DFT results

| Formula | Space group | System | Functional | Remark | Result | expt. |
|---|---|---|---|---|---|---|
| Al5 Co3 Ti1 | Imm2, no. 44 | - | PBEsol+DMFT | - | electronic heat capacity coefficient γ 13.437 mJ/(mol K²) | - |
| Ca2TiRh3 | R-3m | - | PBEsol+DMFT | - | electronic heat capacity coefficient γ 12.522 mJ/(mol K²) | - |
| Sr3P2S8 | R-3c | - | r²SCAN+rVV10 | - | vibrational entropy (50 K) 51 J/(mol K); vibrational entropy (100 K) 139 J/(mol K); vibrational entropy (200 K) 285 J/(mol K); vibrational entropy (298 K) 391 J/(mol K); vibrational entropy (600 K) 602 J/(mol K); vibrational entropy (1000 K) 763 J/(mol K) | - |
| Ir1 O6 Ru2 | P321, no. 150 | - | r2SCAN | - | energy above hull 93 meV/atom; cohesive energy 5.11 eV/atom; states at Fermi level 0.36 per eV per atom; unenhanced Sommerfeld coefficient 7.65 mJ/(mol K²); density 8.69 g/cm³; formation energy with spin-orbit coupling -1.040 eV/atom | - |
| Cu2 Ir1 K2 O6 | R-3m, no. 166 | - | r2SCAN | - | energy above hull 100 meV/atom; cohesive energy 4.08 eV/atom; states at Fermi level 0.39 per eV per atom; unenhanced Sommerfeld coefficient 10.2 mJ/(mol K²); density 5.25 g/cm³; formation energy with spin-orbit coupling -1.028 eV/atom | - |
| Hf1 N4 Ti2 | Cmcm, no. 63 | - | PET-MAD, harmonic, at constant volume, on a structure that the potential relaxed and DFT didn't | - | harmonic heat capacity at 298 K by a learned potential 127.4 J/(mol K) | - |
| NiRhAl2 | Imm2 | - | PBEsol+DMFT | - | electronic heat capacity coefficient γ 5.888 mJ/(mol K²) | - |
| amorphous Al2O3–Y2O3 (66 mol% Al2O3, 34 mol% Y2O3) | - | - | r²SCAN+rVV10 | a learned potential made the glass | vibrational entropy at 300 K 1.96 k_B per atom; zero-point energy 80.3 meV/atom | - |
| C3 Si2 Ti5 | R-3m, no. 166 | - | r2SCAN | - | energy above hull 13 meV/atom; cohesive energy 6.46 eV/atom; states at Fermi level 0.28 per eV per atom; unenhanced Sommerfeld coefficient 6.5 mJ/(mol K²); density 4.46 g/cm³ | - |
| Au1 In1 S2 | R-3m, no. 166 | - | r2SCAN | - | isochoric heat capacity (50 K) 35.2 J/(mol K); isochoric heat capacity (100 K) 59.2 J/(mol K); isochoric heat capacity (200 K) 83.2 J/(mol K); isochoric heat capacity (298 K) 91.2 J/(mol K); isochoric heat capacity (600 K) 97.6 J/(mol K); isochoric heat capacity (1000 K) 98.8 J/(mol K) | - |
| LaNiO3 | R-3c | - | PBEsol+DMFT | - | electronic heat capacity coefficient γ 10.565 mJ/(mol K²) | Sommerfeld coefficient = 11.7 mJ/(mol K²) (on a single crystal) |
| Ca2 Fe2 O7 | Imma, no. 74 | - | r²SCAN+U | - | vibrational entropy (50 K) 9 J/(mol K); vibrational entropy (100 K) 41 J/(mol K); vibrational entropy (200 K) 126 J/(mol K); vibrational entropy (298 K) 204 J/(mol K); vibrational entropy (600 K) 371 J/(mol K); vibrational entropy (1000 K) 505 J/(mol K) | - |
| Ca1 Sr3 Te8 Y3 | R-3m, no. 166 | - | r²SCAN+rVV10 | - | energy above hull 41 meV/atom; cohesive energy 4.56 eV/atom; states at Fermi level 0.23 per eV per atom; unenhanced Sommerfeld coefficient 8.2 mJ/(mol K²); density 5.12 g/cm³; formation energy with spin-orbit coupling -1.808 eV/atom | - |
| Ge4 La2 Pd1 Pt3 | P-4m2, no. 115 | - | r2SCAN | - | energy above hull 0.0 meV/atom; cohesive energy 5.47 eV/atom; states at Fermi level 0.51 per eV per atom; unenhanced Sommerfeld coefficient 12.0 mJ/(mol K²); density 10.76 g/cm³; formation energy with spin-orbit coupling -1.009 eV/atom | - |
| SrTeO3·H2O | P21/c, no. 14 | - | r²SCAN+rVV10 | - | isochoric heat capacity (50 K) 32.8 J/(mol K); isochoric heat capacity (100 K) 69.6 J/(mol K); isochoric heat capacity (200 K) 108.8 J/(mol K); isochoric heat capacity (298 K) 131.2 J/(mol K); isochoric heat capacity (600 K) 162.4 J/(mol K); isochoric heat capacity (1000 K) 177.6 J/(mol K) | - |
| In9 Sr3 Zn2 | Immm, no. 71 | - | r2SCAN | - | energy above hull 53 meV/atom; cohesive energy 2.52 eV/atom; states at Fermi level 0.37 per eV per atom; unenhanced Sommerfeld coefficient 12.2 mJ/(mol K²); density 6.38 g/cm³ | - |
| Ni1 Pd1 Rh2 Sc4 | R-3m, no. 166 | - | r2SCAN | - | energy above hull 19 meV/atom; cohesive energy 5.33 eV/atom; states at Fermi level 0.56 per eV per atom; unenhanced Sommerfeld coefficient 10.56 mJ/(mol K²); density 6.85 g/cm³ | - |
| Co4 Ta2 W3 | P-3m1, no. 164 | - | PBEsol+DMFT | - | electronic heat capacity coefficient γ 68.508 mJ/(mol K²) | - |
| Al1 Cu5 Y6 | Cmmm, no. 65 | - | r2SCAN | - | energy above hull 34 meV/atom; cohesive energy 4.23 eV/atom; states at Fermi level 0.55 per eV per atom; unenhanced Sommerfeld coefficient 15.5 mJ/(mol K²); density 5.70 g/cm³ | - |
| WPd3Cu2 | P4/mmm | (110) surface, 5.9 Å film | PBEsol+DMFT | - | electronic heat capacity coefficient γ 7.938 mJ/(mol K²) | - |
| Au2 Mg1 Sc2 | P4/mbm, no. 127 | - | r2SCAN | - | energy above hull 0.0 meV/atom; cohesive energy 4.07 eV/atom; states at Fermi level 0.80 per eV per atom; unenhanced Sommerfeld coefficient 9.50 mJ/(mol K²); density 8.29 g/cm³; formation energy with spin-orbit coupling -0.783 eV/atom | - |
| amorphous Si0.91B0.09O0.13N1.21 | - | - | r²SCAN+rVV10 | a learned potential made the glass | vibrational entropy at 300 K 1.186 k_B per atom; zero-point energy 114 meV/atom | - |
| amorphous Si92P8 oxide | - | - | r²SCAN+rVV10 | a learned potential made the glass | vibrational entropy at 300 K 1.71 k_B per atom; zero-point energy 105 meV/atom | - |
| Ni12 Pt1 Sn3 | P4/mmm, no. 123 | - | PBEsol+DMFT | - | electronic heat capacity coefficient γ 58.62 mJ/(mol K²) | - |